Simulation summary

| Compound | Space group | Case | Method | Remark | Result | experiment |
|---|---|---|---|---|---|---|
| cubic GeV₄S₈ | F4̄3m | double counting: fixed, bands: r2scan, kelvin: 600 | r²SCAN+DMFT at 600 K with a fixed double counting | - | magnetic ions' share of the states at the poorer edge of the gap by DMFT, taken as 0 if there is no gap or a wide band sets it 0.00 % | - |
| tetragonal CoMnAlO₄ | P4₁22 | - | r²SCAN+U shifted to the HSE06 gap | - | calculated onset above band gap 0.13 eV; onset of direct absorption at 10 per μm 3.86 eV; direct absorption at 589 nm 0.00 per μm; efficiency of an ideal solar cell 0.5 μm thick by direct absorption 6.3 % | - |
| B1 tantalum monocarbide | - | +4.5% axial strain along [110] at fixed cross-section | DFT-LDA | - | density of states within about 0.2 eV of the Fermi level 0.324 states/eV per atom; mean Fermi velocity 9.152 10⁵ m/s; Drude plasma energy (mean over directions) 8.037 eV; resistivity times mean free path, ρλ (mean over directions) 7.147 10⁻¹⁶ Ω m²; energy relative to the unstrained cell 39.20 meV/atom; uniaxial stress, positive in tension 24.92 GPa | unstrained TaC (Fm-3m): plasma energy = 7.9 eV (fit to optical phase data) |
| wurtzite-derived Zn₂PN₃ | - | conduction-band electrons | r²SCAN + spin-orbit coupling | - | highest power factor over relaxation time (300 K) 2.4 ×10¹⁰ W/(m K² s); highest power factor over relaxation time (600 K) 6.5 ×10¹⁰ W/(m K² s); highest power factor over relaxation time (900 K) 12 ×10¹⁰ W/(m K² s) | - |
| rhombohedral MgPtF₆ | R3̄ | p-type conduction | HSE06 + spin-orbit coupling | The holes are so heavy that they may hop rather than move in bands, which the calculation assumes | Seebeck coefficient at 900 K (doping 1e+18 per cm³) 860 μV/K; Seebeck coefficient at 900 K (doping 1e+19 per cm³) 662 μV/K; Seebeck coefficient at 900 K (doping 1e+20 per cm³) 463 μV/K; Seebeck coefficient at 900 K (doping 1e+21 per cm³) 262 μV/K | - |
| Sr2Ag3ZnGe4 | P-4m2 | - | r2SCAN meta-GGA | - | states at the Fermi level per eV per atom of its element (Sr 4d) 0.27; states at the Fermi level per eV per atom of its element (Ag 4d) 0.094; states at the Fermi level per eV per atom of its element (Zn 3d) 0.014; states at the Fermi level per eV per atom of its element (Ge 4s) 0.048; states at the Fermi level per eV per atom of its element (Ge 4p) 0.53 | - |
| cubic BaFe₆O₁₀ | Fm3̄ | - | r²SCAN+U | - | volume 16.9 Å³ per atom | - |
| orthorhombic La₃N₂Br₃ | Cmcm | - | r²SCAN+rVV10 | - | volume 24.5 Å³ per atom | - |
| Er₃Si₅/Si(001), with Se segregation | - | - | r2SCAN meta-GGA | - | interface energy 0.66 J/m² | - |
| wurtzite zinc telluride | - | Fe(Zn), 12.5% Fe substitution | CAM-B3LYP | - | calculated widest gap near the Fermi level 4.477 eV; calculated gap between filled and empty levels 4.477 eV; net spin moment of the cell 4 μB; largest spin moment on one atom 3.528 μB | ZnTe (P63mc): band gap = 2.3 eV (nanostructure, micro-photoluminescence of single nanowires at room temperature) |
| AgGaGeS4 | I-4 | - | HSE06 hybrid DFT | - | formation energy -0.54 eV per atom | - |
| Sn5Te6 | C2/m | - | r2SCAN meta-GGA | - | magnetic moment 0.00 μB per atom | - |
| triclinic CsKMo₃O₁₀ | P1̄ | - | r²SCAN shifted to the HSE06 gap | - | onset of direct absorption at 1 per μm 4.83 eV; calculated onset above band gap 0.05 eV; onset of direct absorption at 10 per μm 4.96 eV; direct absorption at 589 nm 0.00 per μm; efficiency of an ideal solar cell 0.5 μm thick by direct absorption 0.0 % | - |
| α-uranyl hydroxide | - | - | r²SCAN+rVV10 | - | electron mass within layers 3.0 m_e; electron density of states mass 7.5 m_e; effective density of conduction states at 300 K 5.2e+20 per cm³; distance to the next conduction band 0.12 eV; hole mass 2.3 m_e; hole mass within layers 1.8 m_e | - |
| ScGa2AlS6 | C2/c | - | HSE06 hybrid DFT | - | calculated least direct gap 2.55 eV; calculated band gap with spin-orbit coupling 2.31 eV | - |
| orthorhombic Mg₂MnN₃ | Cmc2₁ | - | r2SCAN meta-GGA | - | elastic constant (C11) 250 GPa; elastic constant (C12) 107 GPa; elastic constant (C13) 114 GPa; elastic constant (C22) 244 GPa; elastic constant (C23) 130 GPa; elastic constant (C33) 100 GPa | - |
| orthorhombic V₆MoFe | Cmmm | - | r2SCAN meta-GGA | - | log moment slope with log volume 9.31 | - |
| Sb in place of Si at the interface of MoSi2(110) on Si(001) | - | 1.12×10¹⁴ per cm² | r2SCAN meta-GGA | the reference site may not be converged; an idealized interface; this method failed its lab check | segregation energy (from the interior of Si) -0.94 eV; segregation energy (from the interior of MoSi2) -2.17 eV; partition energy (inside MoSi2 less inside Si) 1.24 eV | - |
| orthorhombic MgCd₂S₃ | Cmc2₁ | conduction-band electrons | HSE06 + spin-orbit coupling | - | Seebeck coefficient at 900 K (doping 1e+18 per cm³) -446 μV/K; Seebeck coefficient at 900 K (doping 1e+19 per cm³) -253 μV/K; Seebeck coefficient at 900 K (doping 1e+20 per cm³) -95 μV/K | - |
| CaLaIrPd | F-43m | - | r2SCAN meta-GGA | - | nearest neighbours (Ca–Ir) 3.06 Å; nearest neighbours (Ca–Pd) 3.06 Å; nearest neighbours (La–Ir) 3.06 Å | - |
| α-molybdenum(VI) oxide | Pnma | temp. 600 K | r²SCAN+rVV10 | - | lattice thermal conductivity 4.4 W/(m K); isotopically pure lattice thermal conductivity 4.4 W/(m K); lattice thermal conductivity in 100 nm grains 3.8 W/(m K); lattice thermal diffusivity 1.5 mm²/s; isochoric heat capacity 3.01 MJ/(m³ K); heat capacity weighted anharmonic linewidth percent of frequency 4.5 | - |
| AgSeS5 | P-1 | - | r²SCAN+rVV10 | - | field gradient Vzz (Se) 43.8 ×10²¹ V/m²; field gradient's asymmetry (Se) 0.95 | - |
| orthorhombic V₃AlC | Cmcm | - | r2SCAN meta-GGA | - | rms displacement at 298 K (V, a) 0.059 Å; rms displacement at 298 K (V, b) 0.065 Å; rms displacement at 298 K (V, c) 0.065 Å; rms displacement at 298 K (Al, a) 0.075 Å; rms displacement at 298 K (Al, b) 0.068 Å; rms displacement at 298 K (Al, c) 0.065 Å | - |
| SrPtIn4 | Cmcm | - | r2SCAN meta-GGA | - | bulk modulus 61 GPa | - |
| tetragonal Cs₂N₃Cl | P4/mbm | - | r2SCAN meta-GGA | - | density 3.621 g/cm³; mean distance to the nearest neighbour 2.277 Å; lattice constant a 6.209 Å; lattice constant c 8.168 Å; mean distance from the Cl site to its 18 nearest neighbours 4.004 Å | - |
| orthorhombic Bi₂TeSe₂(201) surface | Pnma | - | r²SCAN+rVV10 | - | surface energy 0.27 J/m² | - |
| ScH3 | Fm-3m | - | r2SCAN meta-GGA | - | bulk modulus 117 GPa | ScH3 (hexagonal (hcp metal sublattice)): bulk modulus = 103 GPa (pressure derivative 2.6, equation of state fit) |
| trigonal La₆MgGe₂S₁₄ | P3 | p-type conduction | r²SCAN + spin-orbit coupling | - | Seebeck coefficient at 900 K (doping 1e+18 per cm³) 676 μV/K; Seebeck coefficient at 900 K (doping 1e+19 per cm³) 478 μV/K; Seebeck coefficient at 900 K (doping 1e+20 per cm³) 286 μV/K; Seebeck coefficient at 900 K (doping 1e+21 per cm³) 122 μV/K | - |
| trigonal Mn₂Ga₂S₅ | P3̄m1 | - | r²SCAN+rVV10 | - | bulk modulus 47 GPa | - |
| hexagonal LaSiB | P6̄m2 | - | r2SCAN meta-GGA | metallic, and in good metals electrons carry most of the heat | bulk over shear modulus 1.15; longitudinal sound speed 6.64 km/s; transverse sound speed 4.21 km/s; mean sound speed 4.64 km/s; Debye temperature 532 K; minimum lattice thermal conductivity 1.2 W/(m K) | - |
| orthorhombic YSc₄S₆ | Cmcm | - | r2SCAN meta-GGA | - | elastic constant (C11) 187 GPa; elastic constant (C12) 63.9 GPa; elastic constant (C13) 45.0 GPa; elastic constant (C22) 147 GPa; elastic constant (C23) 54.8 GPa; elastic constant (C33) 147 GPa | - |
| non-crystalline As₂₇Te₇₃ (at.%) | - | - | r²SCAN+rVV10 | a learned potential made the glass | harmonic heat capacity (500 K) 0.218 J/(g K); harmonic heat capacity (600 K) 0.218 J/(g K) | - |